crystal	symmetry	case	functional	remark	theoretical E_gap [eV]	lab value
Co3Mo2	R-3m	-	r2SCAN meta-GGA	-	0.00	-
Li2K3IO6	C2/m	-	HSE06 hybrid DFT	-	3.92	-
Co6PtIrSi4	Pm	biaxial ε∥ = -1%, (001) plane	r2SCAN meta-GGA	-	0.00	-
AlScMgO4	R3m	-	HSE06 hybrid DFT	-	6.12	-
trirutile nickel antimonate	-	-	r²SCAN+U	-	1.94	NiSb2O6 (tetragonal trirutile, P42/mnm): band gap 3.2 eV (powder, nanostructure, UV-vis absorption)
C40H24S2	P-1	-	r²SCAN-L	-	0.84	C40H24S2 (P-1): optical gap 1.81 eV (film, UV-vis absorption onset)
SnHgK2Se4	I-42m	biaxial ε∥ = -1.5%, (001) plane	r²SCANh	-	2.49	unstrained SnHgK2Se4 (tetragonal): band gap 2.01 eV
TiTlLiF6	P312	biaxial ε∥ = +3%, (0001) plane	DFT (PBEsol)	-	3.37	-
PbNiCu2O4	P2/m	-	HSE06 hybrid DFT	not the ground state	1.01	-
CeNaFr2I6	Fm-3m	-	HSE06 hybrid DFT	-	4.21	-
BiLi7Te2	Immm	-	HSE06 hybrid DFT	-	1.66	-
NbGa11La6O28	C2	-	HSE06 hybrid DFT	-	5.03	La3Ga5.5Nb0.5O14 (Ca3Ga2Ge4O14 type, trigonal (also called orthorhombic in the paper), P321): band gap 3.95 eV (powder, 300 K, UV-vis absorption)
Pb2HgS3	C2/m	-	r²SCANh	-	1.17	-
Cu2Ba3O5	P4/mmm	-	r2SCAN meta-GGA	-	0.17	-
MnNbVO6	Cm	-	r²SCAN+U	-	1.44	-
Ni8Rh4W3Nb	I4/mmm	-	HSE06 hybrid DFT	-	0.00	-
NaSr2LaTe4	P2/m	-	AM05	-	1.09	-
CoCrP2	Pmn21	-	HSE06 hybrid DFT	-	0.00	-
Ru4Sr2Si3Ge	Amm2	at a pressure of 7.5 GPa	r2SCAN meta-GGA	-	0.00	-
CuPd2V(110)	P4/mmm	5.8 Å thick layer	HSE06 hybrid DFT	-	0.00	-
Mg5Bi	R32	(10-10) surface, 8.0 Å film	HSE06 hybrid DFT	-	0.00	-
RbAlF4 (rubidium tetrafluoroaluminate)	Pmmn	-	r2SCAN meta-GGA	-	8.24	-
Al2In3PSb4	C2	biaxial ε∥ = -3%, (001) plane	evGW@r²SCAN	-	1.14	-
alpha-NaFeO2-type HfSrN2	-	-	HSE06 hybrid DFT	-	1.19	-